* CsAgBr3 (I4/mmm): DFT-r2SCAN net magnetization 0.0 μB per atom
* HfSe3 (hafnium triselenide) (P2_1/m, #11): HSE06+D3 calculated band gap E_g 0.6 eV [experiment: band gap 1.02 eV]
* NaZnP (Pnma, #62): DFT-r2SCAN formation energy -0.5 eV atom⁻¹
* Ba2OS (R-3m): r2SCAN+rVV10 formation energy -2.6 eV atom⁻¹
* CaGe3Te4 (Pm-3m, #221): r2SCAN+rVV10 formation energy -0.4 eV atom⁻¹
* In3GaAs4 (P-4m2): HSEsol calculated band gap E_g 0.4 eV [experiment: In0.75Ga0.25As (alloy, F-43m): band gap 0.57 eV (12 K, band-to-band photoluminescence peak)]
* YRe2 (Fd-3m, #227): DFT-r2SCAN ρ 13.72 g/cm³, formation energy ΔE_cp relative to the most competing phases 26 meV atom⁻¹, energy of cohesion 6.60 eV atom⁻¹, N(E_F) 0.72 per eV per atom
* anatase-type zirconium dioxide (I4_1/amd, #141), temperature: 600: Boltzmann equation in r2SCAN orientationally averaged κ_lat at 600 K from r2SCAN 6.2 W m-1 K-1, lowest directional κ_L at 600 K (r2SCAN, phonon BTE) 3.81 W m-1 K-1, max/min LTC anisotropy at 600 K (DFT-r2SCAN + BTE) 1.94, r2SCAN Boltzmann-equation mean phonon linewidth relative to frequency at 600 K 4.9 %, wave-like tunneling fraction of the lattice thermal conductivity at 600 K from the Boltzmann transport equation with r2SCAN 10 %
* Ni2O(OH)3 (Cm, #8): r2SCAN+rVV10 ρ 4.48 g/cm³, formation energy ΔE_cp relative to the most competing phases 41 meV atom⁻¹, energy of cohesion 4.22 eV atom⁻¹, N(E_F) 0.20 per eV per atom
* NiAs-type manganese(II) selenide (P6_3/mmc, #194): DFT-HSE06 calculated band gap E_g 2.1 eV [experiment: MnSe (NaCl type, Fm-3m): band gap 2.5 eV]
* antifluorite lithium telluride (Fm-3m, #225), at 1.5 GPa: GW (G0W0 from PBE) calculated direct gap E_g,dir 4.820 eV
* HfPtSi (Pnma, #62): DFT-PBEsol B_0 210 GPa
* SbTeCl (P3m1, #156): r2SCAN+rVV10 with independent particles and r2SCAN+rVV10's gap, where absorption reaches 1 per μm photon energy at α = 1 × 10⁴ cm⁻¹ 1.64 eV
* YNi2P2 (I4/mmm, #139): DFT-PBEsol intrinsic resistivity at 300 K 16 μΩ cm
* KAgO (I4/mmm): DFT-r2SCAN formation energy -0.9 eV atom⁻¹
* Rb2Po2O5 (Ima2, #46): DFT-r2SCAN net magnetization 0.0 μB per atom
* TlNO3 (thallous nitrate) (Pnma, #62): r2SCAN+rVV10 ρ 5.78 g/cm³, formation energy ΔE_cp relative to the most competing phases 14 meV atom⁻¹, energy of cohesion 3.76 eV atom⁻¹ [experiment: TlNO3 (orthorhombic, Pnma): density 5.55 g/cm³]
* IrTe3 (P-31m, #162): rev-vdW-DF2 net magnetization 0.0 μB per atom
* α-tungsten, -3% biaxial strain in the (001) plane: DFT-r2SCAN calculated band gap E_g 0.0 eV [experiment: unstrained W (Im-3m): band gap 0 eV (a metal, no gap)]
* pyrochroite manganese hydroxide: DFT-r2SCAN ρ 3.33 g/cm³, formation energy ΔE_cp relative to the most competing phases 2 meV atom⁻¹, energy of cohesion 4.10 eV atom⁻¹ [experiment: density 3258 kg/m³ (trigonal, 286 K)]
* NaBiS2 (sodium bismuth sulfide) (R-3m, #166): r2SCAN, of the electrons alone, at long wavelengths refraction index 2.760, optical anisotropy Δn 0.742
* Cs4PtGe4 (I-4, #82): DFT-PBE calculated minimum direct band gap 0.31 eV
* CaMg2Bi2 (P-3m1, #164), at 4 GPa: DFT-PBEsol B_0 54 GPa [experiment: CaMg2Bi2 (P-3m1) at ambient pressure: bulk modulus 36 GPa (resonant ultrasound spectroscopy)]
* LiSbP2Se6 (P2_1/c, #14): G0W0 with spin-orbit coupling calculated band gap E_g 2.4 eV